{"formula": "chromous chloride", "sg": "P4/mbm, No. 127", "xc": "r²SCAN", "density [g/cm³]": 2.37, "energy above competing phases [meV/atom]": 58, "cohesive energy [eV/atom]": 3.37, "lab value": "CrCl2 (Pnnm): density 2878 kg/m³, or 2.878 g/cm³ (298 K), cohesive energy 3.58 eV per atom (heats of formation)"}
{"formula": "hafnium tritelluride", "sg": "P21/m, No. 11", "xc": "rev-vdW-DF2", "calculated band gap [eV]": 0.00}
{"formula": "vacancy-ordered double perovskite cesium hexachlorohafnate", "xc": "r2SCAN+rVV10", "static dielectric constant": 5.5}
{"formula": "TcZr2H2", "sg": "I4/mmm, No. 139", "xc": "r2SCAN with the coupling to phonons", "Sommerfeld coefficient γ in r2SCAN [mJ/(mol K²)]": 6.37}
{"formula": "ZrHf2S3Se3", "sg": "Cm, No. 8", "case": "two-dimensional (2D) nanosheet, 3-layer", "xc": "HSE06@PBE", "calculated smallest direct gap [eV]": 1.606}
{"formula": "Au2Eu", "sg": "Imma, No. 74", "xc": "r²SCAN", "density [g/cm³]": 12.84, "cohesive energy [eV/atom]": 3.83, "states at Fermi level [per eV per atom]": 0.42}
{"formula": "silicon monotelluride", "sg": "R-3m, No. 166", "xc": "r2SCAN+D4", "density [g/cm³]": 4.97, "states at Fermi level [per eV per atom]": 0.07}
{"formula": "CsAgBrCl", "sg": "P4/nmm", "xc": "the Bethe-Salpeter equation (on r2SCAN's bands)", "total oscillator strength of the first bright exciton [per nm³]": 0.37, "height of the lowest singlet exciton above the lowest triplet [meV]": 228.3, "best-polarised oscillator strength of the first bright exciton [per nm³]": 1.1, "binding energy of the lowest singlet exciton by the Bethe-Salpeter equation [eV]": 0.493, "height of the first bright exciton above the lowest singlet [meV]": 4, "separation of the lowest singlet from the first that isn't dark [meV]": 4}
{"formula": "InBP2", "sg": "R3m, No. 160", "xc": "PET-OMat-S (machine-learned potential)", "elastic constant C44 [GPa]": 49.75}
{"formula": "Cr2Bi6O15", "sg": "Ccc2, No. 37", "xc": "r2SCAN+rVV10", "volume [Å³/atom]": 15.4}
{"formula": "M'-LuTaO4", "sg": "P2/c", "xc": "r2SCAN+U", "magnetic moment [μB/atom]": 0.00}
{"formula": "MgThS3", "sg": "Cmcm", "xc": "a calculation of effective masses (r2SCAN on HSE06's structure, without spin-orbit coupling)", "mean hole mass [mₑ]": 0.50, "density-of-states mass of the electrons [mₑ]": 1.11, "electron mass in the lightest direction [mₑ]": 0.98, "electron mass in the heaviest direction [mₑ]": 1.16, "electrons' distance to the next band at their edge [eV]": 0.79, "density-of-states mass of the holes in r2SCAN [mₑ]": 0.62}
{"formula": "Mn3Cu2O8", "sg": "C2/m, No. 12", "xc": "r2SCAN+rVV10", "calculated least direct gap [eV]": 0.77}
{"formula": "zinc-blende BP", "sg": "F-43m", "case": "+2.4% biaxial strain in the (001) plane", "xc": "WC", "hole mass (harmonic mean over directions) [m_e]": 0.264}
{"formula": "Co6WNb", "sg": "P-6m2, No. 187", "xc": "PBEsol", "density [g/cm³]": 11.56, "mean distance to the nearest neighbour [Å]": 2.455, "lattice constant a [Å]": 5.070, "lattice constant c [Å]": 4.066, "mean distance from the Nb site to its 12 nearest neighbours [Å]": 2.543}
{"formula": "NbTaB2", "sg": "P4/mmm, No. 123", "xc": "optB88-vdW", "formation energy [eV/atom]": -0.66}
{"formula": "V2Sm2O3S2", "sg": "I4/mmm, No. 139", "xc": "r²SCAN", "energy above competing phases [meV/atom]": 67}
{"formula": "Be2BaAs2", "sg": "I4/mmm, No. 139", "xc": "HSE06", "calculated band gap [eV]": 0.69}
{"formula": "BaTeS2", "sg": "P-421m", "xc": "r2SCAN, static, by perturbation theory", "powder-averaged static d [pm/V]": 3.84, "largest static d for like polarisations [pm/V]": 5.24}
{"formula": "LaLiCs2F6", "sg": "Fm-3m, No. 225", "xc": "r2SCAN0", "calculated least direct gap [eV]": 10.79, "density [g/cm³]": 4.88, "energy above competing phases [meV/atom]": 77}
{"formula": "LiTlSe2", "sg": "I-42d", "xc": "PBEsol", "elastic constant C33 [GPa]": 45.26, "elastic constant C44 [GPa]": 17.08, "Poisson's ratio (Hill average)": 0.335, "longitudinal speed of sound in a polycrystal [km/s]": 2.822, "transverse speed of sound in a polycrystal [km/s]": 1.405, "elastic Debye temperature [K]": 156.8}
{"formula": "Bi2AgS3Br", "sg": "P21/m, No. 11", "xc": "SevenNet-l3i5 (machine-learned potential)", "shear modulus (Hill average) [GPa]": 12.27, "Young's modulus (Hill average) [GPa]": 33.52, "Poisson's ratio (Hill average)": 0.366, "longitudinal speed of sound in a polycrystal [km/s]": 2.942, "transverse speed of sound in a polycrystal [km/s]": 1.354, "elastic Debye temperature [K]": 155.6}
{"formula": "PrN2", "sg": "I4/mmm, No. 139", "xc": "a learned potential, quasi-harmonic to first order, on a structure that the potential relaxed and DFT didn't", "mean linear thermal expansion at 300 K by a learned potential [10⁻⁶/K]": 14.7, "mean linear thermal expansion from 300 to 1000 K by a learned potential [10⁻⁶/K]": 15.8, "mean Grüneisen parameter at 300 K by a learned potential": 2.32, "thermal pressure coefficient at 300 K by a learned potential [MPa/K]": 5.92, "thermal expansion along a at 300 K by a learned potential [10⁻⁶/K]": 18.0, "thermal expansion along b at 300 K by a learned potential [10⁻⁶/K]": 18.0}
{"formula": "cubic CsMnF3", "sg": "Pm-3m", "xc": "r²SCAN", "calculated band gap [eV]": 4.36}
{"formula": "CsHgAs", "sg": "Cmcm", "xc": "r²SCAN", "formation energy [eV/atom]": -0.45}
{"formula": "Bi2Ge3O9", "sg": "P63/m, No. 176", "xc": "r²SCAN", "formation energy [eV/atom]": -1.65}
{"formula": "Hf2AlN MAX phase", "sg": "P63/mmc", "xc": "r²SCAN", "density [g/cm³]": 10.57, "energy above competing phases [meV/atom]": 34, "cohesive energy [eV/atom]": 6.45, "states at Fermi level [per eV per atom]": 0.32}
{"formula": "NaGaPb2", "sg": "C2221", "xc": "r2SCAN+rVV10", "magnetic moment [μB/atom]": 0.00}
{"formula": "NaAcO2", "sg": "I41/amd", "xc": "HSE06", "calculated band gap [eV]": 3.53}
{"formula": "NbK2SbO6", "sg": "I4/mmm, No. 139", "xc": "r2SCAN, of the electrons alone, at long wavelengths", "refractive index": 2.131, "birefringence": 0.021}
{"formula": "PdRe3", "sg": "P63/mmc, No. 194", "xc": "r²SCAN", "formation energy [eV/atom]": -0.06}
{"formula": "lanthanum oxyiodide", "sg": "P4/nmm, No. 129", "xc": "HSE06+D3", "calculated least direct gap [eV]": 4.41, "calculated band gap with spin-orbit coupling [eV]": 4.05, "density [g/cm³]": 6.33, "energy above competing phases [meV/atom]": -182, "lab value": "optical gap 4.82 eV (powder, diffuse reflectance edge), band gap 4.82 eV (powder, diffuse reflectance)"}